Calculated properties

## Au5Zn4 [Immm]
DFT-r2SCAN results
formation energy per atom: -0.2 eV atom⁻¹

## a-Hf$_{0.4}$Ti$_{0.38}$Al$_{0.22}$O$_{1.89}$
DFT-r2SCAN results
remark: a learned potential made the glass
DC dielectric constant: 19.047

## Pd$_{12}$VY$_{3}$ [P4/mmm], neutral palladium vacancy (site 1 of 5), vs. pure elements, 32 atoms/cell
DFT-PBEsol results
ΔE$_{f}$: 1.8 eV

## Bi$_{2}$Pd$_{9}$Mg [P4/mmm]
DFT-r2SCAN results
shear modulus μ: 50.1 GPa
E-modulus: 135 GPa
transverse contraction ratio: 0.34
ρ$_{calc}$: 11.7 g/cm3
bulk modulus (K): 144 GPa
universal anisotropy index A^U: 0.31

## MnHgBeTe$_{3}$ [Imm2]
revPBE0 results
remark: not the ground state
lowest ω$_{opt}$(Γ) (< 0 if imaginary): 29.90 cm⁻¹

## carbon dioxide [P4$_{2}$/mnm]
r²SCAN+rVV10 results
remark: without LO-TO splitting
highest optical phonon frequency at Γ: 2365 cm⁻¹
measured: CO2 (alpha-CO2 (cubic), Pa-3): highest zone-centre phonon 2344 cm⁻¹ (film, 65 K, infrared transmission spectroscopy)

## K2CoCr4O14·2H2O [P-1]
r²SCAN+U shifted to the HSE06 gap results
n (λ = 589 nm, E at 31° to a): 2.01
589 nm refractive index along an indicatrix axis inclined at 28° to b: 2.14
n (λ = 589 nm, E at 36° to c): 2.18

## ordered BeGeAs$_{0.5}$P$_{1.5}$ [C2]
DFT-r2SCAN results
remark: signs depend on the cell's orientation
electro-optic coefficient r$_{63}$: 0.70 pm/V
electro-optic coefficient r$_{22}$: 0.04 pm/V

## MoWTaAs$_{3}$ [R3]
PET-OMat-S (machine-learned potential) results
lowest ω$_{opt}$(Γ) (< 0 if imaginary): 117.6 cm⁻¹

## RuFeBa$_{2}$O$_{6}$ [Fm-3m]
r²SCAN+U results
net magnetization: 0.0 μB/atom

## AuTi$_{3}$H$_{3}$ [Pm-3n]
DFT-r2SCAN results
d$_{NN}$(Ti–H): 1.86 Å
d$_{NN}$(Ti–Au): 2.95 Å

## InBa$_{4}$SbO$_{8}$ [Cmmm]
r²SCAN shifted to the HSE06 gap results
refractive index in the long-wavelength limit: 1.94
high-frequency dielectric constant: 3.78
index of refraction n for 589 nm light: 1.98
zero-frequency electronic birefringence Δn(0): 0.040
optical anisotropy Δn (589 nm): 0.045
Abbe value: 35

## CoIrF₆ [R-3]
r²SCAN+U results
E(VB) − E(VB−1) in the spin channel of the valence-band maximum: 0.00 eV

## InAuTeSe [P1]
DFT-PBEsol results
remark: doubtful
average ε$_{∞}$: 12.94
static refractive index n(0) averaged over directions: 3.598

## Au5Ag6Ga, (001) film, about 12 Å thick ({110} on the underlying tetragonal axes), with Li for the outermost Ag
BEEF-vdW results
remark: doubtful
average DOS within approximately ±0.2 eV of the Fermi level: 0.312 states/eV per atom

## XA-type CoFe$_{2}$Si(110) surface, 7.8 Å slab
optB88-vdW results
remark: doubtful
average DOS within approximately ±0.2 eV of the Fermi level: 0.717 states/eV per atom
near-E$_{F}$ spin polarization: -20.84 %

## Ta8Ru3Zn [P4/mmm]
WC results
average DOS within approximately ±0.4 eV of the Fermi level: 0.759 states/eV per atom

## stannite-type SnHgCu$_{2}$Te$_{4}$
r²SCAN + SOC results
remark: The undoped crystal's own electrons and holes change the coefficient by 10 μV/K or more up to 10²⁰ per cm³ at 300 K, up to 10²⁰ at 600 K and up to 10²⁰ at 900 K, and the second set's often at heavier doping and lower temperature too. Those values, of which some even have their sign reversed, hang on the overlap, and on giving electrons and holes the same relaxation time. r2SCAN can close a real gap. HSE06 gives these bands a gap of 0.19 eV
S (undoped, 300 K): -7 μV K⁻¹
S (undoped, 600 K): -19 μV K⁻¹
S (undoped, 900 K): -24 μV K⁻¹

## Hg3ZnSTe3 [R3m], +2.4% biaxial strain in the (11-20) plane, other dimensions held
SevenNet-0 (machine-learned potential) results
lowest ω$_{opt}$(Γ) (< 0 if imaginary): -26.90 cm⁻¹

## MgBa$_{2}$AsP [Cmc2$_{1}$]
HSE06 + SOC results
intrinsic S$_{aa}$(900 K): -300 μV K⁻¹
Seebeck tensor component S$_{bb}$ at 900 K without doping: -274 μV K⁻¹
Seebeck coefficient S$_{c}$ of the undoped material at 900 K: -318 μV K⁻¹

## ZrCrCa$_{2}$O$_{6}$ [P2$_{1}$/c]
r²SCAN+U results
net magnetization: 0.2 μB/atom

## CsFeS$_{2}$O$_{8}$ [P-3], T/K = 300
r²SCAN+U results
κ$_{L}$ along c in a single 100 nm grain: 0.62 W/(m K)

## ordered YOI$_{0.75}$Br$_{0.25}$ [Cm]
HSE06+D3(BJ) results
remark: doubtful
hole conductivity effective mass (directional harmonic mean): 0.870 m_0

## AuPS$_{4}$ [P-1], selenium substitutional on sulfur, Wyckoff position 2i (0.33, 0.97, 0.83), at the chemical potential limit that most favours the defect
r²SCAN+rVV10 with HSE06 band edges results
ΔE$_{f}$(q = 0) with the Fermi energy at the VBM: 0.05 eV

## C$_{14}$H$_{9}$I [Pnma], at a pressure of 1.5 GPa
vdW-DF2 results
remark: doubtful
effective mass of electrons: 1.78 m_0

## CaAl2SiN4 [Pmn21]
r²SCAN + SOC results
r2SCAN-calculated gap including spin-orbit effects: 3.76 eV

## ordered PbCd$_{0.5}$Zn$_{0.5}$Se$_{2}$ [Pm], at a pressure of 1 GPa
DFT-r2SCAN results
volume per atom: 30 Å^3/atom

## cubic ytterbium oxide
DFT-r2SCAN results
distance to the convex hull: 0.0 meV/atom
cohesive energy: 5.98 eV atom⁻¹
ρ$_{calc}$: 9.29 g/cm3
formation energy with SOC: -3.517 eV atom⁻¹
measured: density 9.21 g/cm³, formation enthalpy -1815 kJ/mol (298 K)

## Nd$_{4}$O$_{4}$Se$_{3}$ [Amm2]
DFT-r2SCAN results
single-crystal elastic constant C44: 48.5 GPa
single-crystal elastic constant C55: 8.8 GPa
single-crystal elastic constant C66: 51.7 GPa

## BeCdTe$_{2}$ [Pna2$_{1}$]
r²SCAN+rVV10 results
volume per atom: 28 Å^3/atom

## MnTiH [Pmma]
DFT-r2SCAN results
ρ$_{calc}$: 5.55 g/cm3
cohesive energy: 3.66 eV atom⁻¹
total density of states (TDOS) at E$_{F}$: 0.61 per eV per atom

## Ga$_{9}$Co$_{3}$Yb$_{2}$ [Cmcm]
DFT-r2SCAN results
worst-axis resistivity scaling figure of merit ρ$_{0}$ × λ: 33.6 ×10⁻¹⁶ Ω m²